Simulation summary

crystal; space group; case; theory; volume [Å³/atom]; experimental value
Y2MgSnO6; R3, No. 146; -; r2SCAN; 12.5; -
VCo2Si3; R3m, No. 160; +1% uniaxial strain along [0001]; SevenNet-0 (machine-learned potential); 13.3; -
Cs2ClF; R-3m, No. 166; -; r2SCAN+rVV10; 32.8; -
LiLa2FeO6; R-3, No. 148; -; r2SCAN+U; 11.3; -
Ba5PdAu4; P4/mmm, No. 123; -; r2SCAN; 31.1; -
Au3BiO6; Cmmm, No. 65; -; SevenNet-l3i5 (machine-learned potential); 14.5; -
GaS (gallium monosulfide); Fmm2, No. 42; -; SevenNet-l3i5+D3(BJ) (machine-learned potential); 21.4; GaS (P63/mmc): volume 21.57 Å³/atom (diffraction)
Ni3Sb; I4/mmm; -; OFR2; 12.5; Ni3Sb (Pmmn): volume 13.02 Å³/atom (diffraction)